DFT results

Cd2GeP4 (No. 62) by r2SCAN meta-GGA => atomic volume 22 Å³ per atom
CrTeS (No. 216) by r2SCAN meta-GGA => D(E_F) with spin-orbit interaction 0.51 per eV per atom
WOF4 (P-1) by DFT (PBE) (remark: it relaxed far from the starting structure) => atomic volume 20 Å³ per atom; vs measured: WOF4 (C2/m): volume 14.86 Å³/atom (diffraction)
Ac4Cu3WO12 (No. 167) by r2SCAN+U => net spin moment 0.0 Bohr magnetons per atom
Sr8V6O19 (No. 5) by r2SCAN+U => u_rms(Sr) along a at 298 K 0.080 angstrom, b-axis RMS displacement of Sr at 298 K 0.076 angstrom, u_rms,∥c(Sr, 298 K) 0.080 angstrom, u_rms(V) along a at 298 K 0.058 angstrom, b-axis RMS displacement of V at 298 K 0.061 angstrom, u_rms,∥c(V, 298 K) 0.058 angstrom
β-KSiH3, temperature: 300 by r2SCAN meta-GGA => phonon thermal conductivity along the c axis at 300 K from r2SCAN Boltzmann transport calculations 1.47 W/mK
InAgAs2 (P2/m) by r2SCAN+SOC => density of states within about 0.2 eV of the Fermi energy 0.385 states/eV per atom
Li4FeSiO6 (C2) by r2SCAN+U => hull distance 42 meV atom⁻¹, density 3.68 g/cm3
Rb4Mg3F10 (No. 139) by r2SCAN meta-GGA => electron effective mass m* 0.70 m_0
YAgMgTe3 (No. 11) by HSE06 + spin-orbit coupling => Seebeck coefficient S (undoped, DOS scattering, 600 K) -418 μV K⁻¹, Seebeck coefficient S (undoped, DOS scattering, 900 K) -408 μV K⁻¹
C7H7N3O2S (No. 2) by r2SCAN meta-GGA => r2SCAN band gap without spin-orbit coupling 1.87 eV
PbTe (P63/mmc) by r2SCAN+rVV10 shifted to the HSE06 gap => ordinary-ray index of refraction at a wavelength of 589 nm 4.56, refractive index along the c axis at 589 nm 8.14; vs measured: PbTe (Fm-3m): refractive index 5.66 (at 10000 nm, 300 K)
Ti4VGa5 (No. 123), (101) surface, t_film = 8.1 Å by DFT (PBEsol) => theoretical E_gap 0.0 eV
C16H12N2O4S (No. 2) by r2SCAN+rVV10 => electron effective mass m_n* (density of states) 2.0 m_0, effective density of states in the conduction band at 300 K 7.2e+19 per cm³, energy separation between the two lowest conduction bands 0.18 eV, effective hole mass 4.5 m_0, hole DOS mass m_dh 3.6 m_0, N_v at 300 K 1.7e+20 per cm³
cubic GaSb, Ga antisite on the Sb site neighboring a Ga antisite on the Sb site by HSE06 hybrid DFT => E_b (positive means attraction) for Fermi energy at mid-gap -0.13 eV, E_b (positive means attraction) for Fermi energy at the conduction band edge -0.76 eV
GdFeC2 (Amm2) by r2SCAN meta-GGA => V_zz(C) 2.08 ×10²¹ V/m², electric field gradient asymmetry η at the carbon nucleus 0.66
Bi3ScO7 (No. 20) by r2SCAN meta-GGA => solar absorptance of an opaque sample 74 %, luminous transmittance T_lum for a 10 nm thin film 71 %, hyperbolic window width 0.57 eV, interband ε_2 averaged over 800–2500 nm 8.1
K3U2ZrO9 (P3m1) by r2SCAN+U => net spin moment 0.1 Bohr magnetons per atom
CaRhIn (No. 62) by r2SCAN meta-GGA => average linear thermal expansion coefficient at 1000 K 13.2 ×10⁻⁶ K⁻¹
brownmillerite Ba2In2O5, Cl replacing O, Wyckoff 8c, x = 0.14, y = 0.05, z = 0.47, in the chemical potential limit that most favors the defect by r2SCAN with HSE06 band edges => charge-state -1 formation energy (E_F at the VB maximum) 4.18 eV
SrMoO4 (No. 14) by r2SCAN meta-GGA => elastic modulus c11 106 GPa, elastic modulus c12 19.1 GPa, elastic modulus c13 27.7 GPa, elastic modulus c22 112 GPa, elastic modulus c23 38.6 GPa, elastic modulus c33 106 GPa
Cs6AtBr5 (No. 12) by r2SCAN+rVV10 shifted to the HSE06 gap => photon energy at which the direct absorption coefficient reaches 1 μm⁻¹ 4.85 eV, theoretical absorption threshold measured from the band-gap energy 0.07 eV, photon energy at which the direct absorption coefficient reaches 10 μm⁻¹ 5.57 eV, absorption coefficient at 589 nm from direct transitions 0.00 per μm, ideal solar conversion efficiency of a 0.5 micron thick PV cell without phonon-assisted absorption 0.0 %
Cu3Nb2O8 (No. 2) by r2SCAN meta-GGA => electron effective mass m* 7.40 m_0
Zr6FeSb2 (No. 189), antimony-121 Mössbauer spectra by r2SCAN meta-GGA => δ(Sb) relative to InSb 2.13 mm/s, signed quadrupole coupling constant (QCC) of Sb -0.52 mm/s, V_zz(Sb) 1.18 ×10²¹ V/m², electric field gradient asymmetry η at the antimony nucleus 0.05
Y2ScCu3 (P4/mmm) by DFT (PBEsol) => density of states within about 0.2 eV of the Fermi energy 0.621 states/eV per atom, G_VRH 38.17 GPa, polycrystalline Young's modulus (Hill) 99.35 GPa, elastic constant C11 125.0 GPa, elastic constant C12 62.31 GPa, elastic constant C13 60.65 GPa
Mg2Rh3Ga2 (No. 12) by r2SCAN meta-GGA => mean Bader basin volume V_Bader of Mg 5.4 Å^3, mean Bader basin volume V_Bader of Rh 22.6 Å^3, mean Bader basin volume V_Bader of Ga 14.5 Å^3
ordered Hf0.5Zr0.5O2 (No. 7), Mg replacing Hf neighboring La replacing Zr, long-range-ordered alloy by PBE0 (remark: the host may rearrange around La_Zr–Mg_Hf(+1); the host may rearrange around La_Zr–Mg_Hf(0)) => trap level E_t − E_v (+/0) 1.05 eV
NbZnAl2 (No. 119) by r2SCAN meta-GGA => Re(ε) at 633 nm 9.8, ε″(633 nm) 15
LaAgSe2 (No. 14) by r2SCAN+rVV10 and r2SCAN => Frohlich constant for electrons 0.927, e⁻ polaron binding energy 21 meV, conduction-band polaron mass 0.39 m_0, Fröhlich electron-phonon coupling parameter for holes 1.10, hole-polaron binding energy E_b 25 meV, polaron-renormalized hole effective mass 0.49 m_0
CuMgSi4O10 (No. 130) by r2SCAN+U => saturation magnetisation μ_0M_s 0.062 T
Al3Si4Sb3 (Pm) by r2SCAN+rVV10 => density 3.64 g/cm3, energy relative to competing phases 48 meV atom⁻¹, energy of cohesion 3.98 eV per atom, density of states at the Fermi level 0.01 per eV per atom
Be2SnSiAs4 (No. 82), (110) biaxial strain, ε_∥ = +1.6%, ε_⊥ = 0 by HISS => theoretical direct gap E_g,dir 1.906 eV, strain-induced change in total energy 6.394 meV atom⁻¹, avg. in-plane stress (+ = tension) 3.062 GPa